Calculated properties

We ran GAM on Pd2CuSn4 (R-3m) and found that its D(E) averaged from about 0.2 eV below to about 0.2 eV above EF is 0.406 states/eV per atom.

We ran DFT-r2SCAN on CaSc2Ni (P4/nmm) and found that its volume per atom is 23.3 Å^3/atom.

We ran DFT-HSE06 on ZrAlCN (P3m1) and found that its theoretical bandgap is 1.52 eV.

When BaCa3Au (Pm-3m) is calculated with DFT-r2SCAN, the Ba local moment is 0.17 μ_B.

When C16H10N4 (P21/c) is calculated with r²SCAN+rVV10, the 2p orbital population per C atom (occupied states) is 2.7, the band center ε_2p − E_VBM of occupied C states is -4.92 eV, the 1s orbital population per H atom (occupied states) is 0.7, the band center ε_1s − E_VBM of occupied H states is -5.70 eV, the 2p orbital population per N atom (occupied states) is 3.5 and the band center ε_2p − E_VBM of occupied N states is -3.71 eV.

We ran DFT-r2SCAN on YMgGaS4 (Imma) and found that its nearest-neighbour bond length d(Ga–S) is 2.31 angstrom, its nearest-neighbour bond length d(Mg–S) is 2.62 angstrom and its nearest-neighbour bond length d(Y–S) is 2.70 angstrom.

We ran DFT-r2SCAN on an Y2Te3S2(110) slab (Cmcm) and found that its specific surface energy is 0.12 J/m2.

When KPd2O3 (R-3m) is calculated with DFT-r2SCAN, the electric field gradient Vzz at K is -3.51 ×10²¹ V/m², the ηQ(K) is 0.00, the absolute value of eQV_zz/h at the potassium nucleus is 5.11 MHz, the frequency of the uppermost K NQR line is 2.56 MHz, the electric field gradient Vzz at O is 4.66 ×10²¹ V/m² and the ηQ(O) is 0.93.

When MgVO3 (Cmcm) is calculated with DFT-HSE06, the volume per atom is 13.8 Å^3/atom. Measurements on MgVO3 (Cmmm) find a volume of 13.88 Å³/atom (diffraction).

When PbCd(CO3)2 (R-3) is calculated with r²SCAN with spin–orbit coupling, the magnitude of the valence-band spin splitting is 0.00 meV, the valence-band spin-splitting constant is 0.00 eV Å, the spin-splitting energy ΔE (CB) is 0.00 meV and the CB spin-splitting coefficient α is 0.00 eV Å.

When Sb(01-15) (R-3m) on a GeO2(100) (P42/mnm) substrate, coincidence cell 2 is calculated with r²SCAN+rVV10, the shortest interfacial contact distance is 2.79 angstrom and the interface dipole Δ is -1.47 eV.

When C12H18Fe3N4O18 (P-1) is calculated with r²SCAN+U+rVV10 shifted to the HSE06 gap, the theoretical onset–gap separation (E_onset − E_gap) is 0.01 eV, the direct absorption edge (α = 10 μm⁻¹) is 1.86 eV, the direct absorption coefficient at 589 nm is 1.6 per μm and the ideal PCE at 0.5 μm absorber thickness (direct transitions only) is 22.3 %.